Simulation summary

[r2SCAN+rVV10] β-As2Te3 (R-3m): As 4s electron count per atom (filled states) = 1.9, centre of gravity of the occupied As 4s states with respect to the top of the valence band = -10.80 eV, As 4p electron count per atom (filled states) = 3.0, centre of gravity of the occupied As 4p states with respect to the top of the valence band = -4.24 eV, Te 5s electron count per atom (filled states) = 1.9, centre of gravity of the occupied Te 5s states with respect to the top of the valence band = -11.18 eV
[r²SCAN] CaCu4P2 (No. 166): incompressibility = 101 GPa
[r2SCAN with spin–orbit coupling] Ca2ScGaS5 (Cmc21), electrons: Seebeck coefficient S at T = 300 K and doping concentration 1e+18 cm⁻³ = -464 μV/K, Seebeck coefficient S at T = 300 K and doping concentration 1e+19 cm⁻³ = -270 μV/K, Seebeck coefficient S at T = 300 K and doping concentration 1e+20 cm⁻³ = -109 μV/K, Seebeck coefficient S at T = 300 K and doping concentration 1e+21 cm⁻³ = -22 μV/K
[HSE06] rhombohedral Ba2BiTaO6, Zr dopant on a Bi site, on 1 of 4 sublattice sites: calculated largest eigenvalue gap in the neighborhood of the Fermi level = 3.268 eV, calculated energy of the lowest unoccupied state relative to the highest occupied state = 0.000 eV [observed: Ba2BiTaO6 (R-3): band gap 3.2 eV (film, 40 nm, optical absorption)]
[r²SCAN] CaY3Au2 (No. 26): interband part of Im ε(ω) at a photon energy of 3 eV = 8.1, interband part of Im ε(ω) at a photon energy of 5 eV = 6.4
[r²SCAN] SmAuPb (No. 194): resistivity–mean free path product along the worst axis = 45.0 ×10⁻¹⁶ Ω m²
[r2SCAN+rVV10 shifted to the HSE06 gap] Cs2Ba3Cu2Sb2S10 (No. 12): refractive index nearly perpendicular to (100) at a wavelength of 589 nm = 2.38, n (λ = 589 nm, E at 5° to c) = 2.54, refractive index along the b axis at 589 nm = 2.70
[r²SCAN] Rb2Pt(CN)4 (No. 74): energy separation between the two highest valence bands = 0.83 eV